Calculated properties

Mo3TeS3 [R-3, no. 148] / a Pourbaix diagram (r2SCAN+rVV10, with tabulated energies of ions and oxides) / fraction of non-O, non-H atoms dissolved or released as gas at pH 0 and 0 V 21 % / V(O-containing solid products)/V(parent) at pH 0, E = 0 V 0.0
NiAsS [P213, no. 198] / a Pourbaix diagram (r2SCAN, with tabulated energies of ions and oxides) / fraction of non-O, non-H atoms dissolved or released as gas at pH 0 and 0 V 100 % / V(O-containing solid products)/V(parent) at pH 0, E = 0 V 0.0 / Pourbaix decomposition energy at pH 0 and 0 V 0.24 eV atom⁻¹